According to r²SCAN+U, NiVO4 (C2/m) has a shear modulus of 56 GPa and a Young's modulus of 147 GPa.
According to r²SCAN+rVV10, the LaGa2(0001)/BeAl2O4(100) interface has a shortest distance across of 2.43 Å and an interface dipole of 0.513 eV.
According to DFT-r2SCAN, Ta4ZnSi (P4/mcc) has a quadrupole coupling size (Zn) of 7.83 MHz, a highest NQR line (Zn) of 2.35 MHz, a field gradient Vzz (Si) of 4.17 ×10²¹ V/m² and a field gradient's asymmetry (Si) of 0.00.
According to DFT-r2SCAN, the (110) surface plane of Rh3Ga3Ge4 (Im-3m) has a work function of 4.37 eV.
At the r²SCAN-L level, orthorhombic BaZn2As2 shows a volume of 23.4 Å³/atom. Experiment gives it a volume of 23.19 Å³/atom (diffraction).
According to DFT-r2SCAN, Nb2Cr2C3 (C2/m) has a field gradient Vzz (Nb) of 6.00 ×10²¹ V/m², a field gradient's asymmetry (Nb) of 0.21, a quadrupole coupling size (Nb) of 46.4 MHz, a highest NQR line (Nb) of 7.71 MHz, a field gradient Vzz (Cr) of -3.90 ×10²¹ V/m² and a field gradient's asymmetry (Cr) of 0.28.
At the r²SCAN+U level, RbMgPuCl6 (P-31c) shows a mean Bader basin volume (Rb) of 29.5 Å³, a mean Bader basin volume (Mg) of 5.6 Å³, a mean Bader basin volume (Pu) of 20.7 Å³ and a mean Bader basin volume (Cl) of 35.1 Å³.
According to r²SCAN+rVV10, defect chalcopyrite cadmium aluminum selenide (I-4) has a bulk over shear modulus of 1.91, a longitudinal sound speed of 3.94 km/s, a transverse sound speed of 2.18 km/s, a mean sound speed of 2.43 km/s, a Debye temperature of 246 K and a minimum lattice thermal conductivity of 0.53 W/(m K).
According to HSE06+D3, Li2B2Se5 (C2/c) has a formation energy of -0.65 eV/atom.
At the r²SCAN+rVV10 level, Si41.6O8.8N49.6 glass (remark: a learned potential made the glass; this method failed its lab check; its conductivities tend to be low) shows a Allen-Feldman thermal conductivity (600 K) of 1.78 W/(m K).
At the r²SCAN+rVV10 with HSE06 band edges level, P4/nmm NaMgAs(001) on Fd-3m Ge(110), fit 2 shows a valence offset (film less substrate) of -0.672 eV and a conduction offset (film less substrate) of 0.413 eV.
According to r²SCAN+U+rVV10 and HSE06, ferrous chloride (FeCl2) (C2/m) has a strongest infrared line of 194 cm-1, a strongest infrared line's intensity of 208 km/mol, a total infrared intensity of 436 km/mol and a highest polar longitudinal frequency of 302 cm-1.
At the PET-OMat-S+D3(BJ) (machine-learned potential) level, Hf3S5Te (P31m) shows a formation energy of -1.55 eV/atom.
According to r²SCAN+rVV10, Na2AgGdBr6 (C2) has a volume of 29.6 Å³/atom.
At the r²SCAN+rVV10 level, C14H17BF2N4 (P-1) shows a theoretical band gap of 1.01 eV.
According to DFT-HSE06, Fe2(C2O4)(HPO4)2·4H2O (P21/c) has a theoretical least direct gap of 4.04 eV.
According to DFT-r2SCAN, Sc3Zr4TaN8 (R-3m) (remark: metallic, and in good metals electrons carry most of the heat) has a bulk over shear modulus of 1.48, a longitudinal sound speed of 8.25 km/s, a transverse sound speed of 4.92 km/s, a mean sound speed of 5.45 km/s, a Debye temperature of 718 K and a minimum lattice thermal conductivity of 2.0 W/(m K).
At the DFT-r2SCAN level, Ba5Mg4Zn (P4/mmm) shows a permittivity at 633 nm (ε1) of -1.9 and a permittivity at 633 nm (ε2) of 13.
According to DFT-r2SCAN, chalcopyrite silver gallium sulfide has a vibrational free energy (50 K) of 35 meV/atom, a vibrational free energy (100 K) of 30 meV/atom, a vibrational free energy (200 K) of 9 meV/atom, a vibrational free energy (298 K) of -21 meV/atom, a vibrational free energy (600 K) of -157 meV/atom and a vibrational free energy (1000 K) of -396 meV/atom.
At the DFT-r2SCAN level, La2AgAu2 (P4/mbm) shows a states at the Fermi level per eV per atom of its element (La 5d) of 1.28, a states at the Fermi level per eV per atom of its element (La 4f) of 0.15, a states at the Fermi level per eV per atom of its element (Ag 4d) of 0.045 and a states at the Fermi level per eV per atom of its element (Au 5d) of 0.060.
According to DFT-r2SCAN, magnesium boron nitride (Mg3BN3) (P4/mmm) (+1.2% shear, axes [110] and [001]) has a lowest optical phonon at the zone centre (negative if imaginary) of 153.9 cm⁻¹, a mean lattice thermal conductivity at 300 K of 16.66 W/(m K), a lattice thermal conductivity across the c axis at 300 K of 18.51 W/(m K), a lattice thermal conductivity along the c axis at 300 K of 12.95 W/(m K) and a mean lattice thermal conductivity at 300 K with a single isotope of each element of 17.17 W/(m K).
According to r²SCAN+U, KNaWF6 (P-31c) has an energy above hull of 24 meV/atom and a density of 3.84 g/cm³.
According to r²SCAN+rVV10, the neutral point defect C_Co in LaCoC (P42/mmc) (24-atom supercell, elemental reference states) (remark: doubtful) has a formation energy of -0.22 eV.
According to r²SCAN+rVV10, the WSe2(0001)/BP(111)B interface has a work of separation of 0.46 J/m², a shortest distance across of 3.49 Å and an interface dipole of -0.60 eV.
At the r²SCAN+rVV10 level, the Bi12GeO20(100)/La2SiO5(100) interface shows a shortest distance across of 2.11 Å.
According to DFT-r2SCAN, ScNiSn2 (Cmcm) has a states at Fermi level with spin-orbit coupling of 0.44 per eV per atom.
At the DFT-r2SCAN level, Sr3PbSn2O9 (P-3m1) shows a theoretical smallest direct gap of 1.169 eV.
According to r²SCAN+rVV10, the LiGa(111)/cubic GeTe(111) interface (remark: this method failed a lab check: work of separation) has a work of separation of 1.04 J/m².
According to r²SCAN+rVV10, Cs2Ag2Br5 (P4/mmm) has a volume of 34.2 Å³/atom.
At the DFT-r2SCAN level, KAc2NbO6 (C2/m) shows an energy above hull of 0.0 meV/atom, a cohesive energy of 6.41 eV/atom, a density of 6.68 g/cm³ and a formation energy with spin-orbit coupling of -3.268 eV/atom.
According to DFT-r2SCAN, YSc5Rh4 (P4/mmm) has a mean Bader charge (Y) of 0.03 e, a mean Bader charge (Sc) of 1.39 e and a mean Bader charge (Rh) of -1.74 e.
At the HISS level, a sheet of LaH2Cl (R-3m) (3 layers) shows a theoretical smallest direct gap of 3.971 eV and a hole mass (harmonic mean over directions) of 0.281 m_e.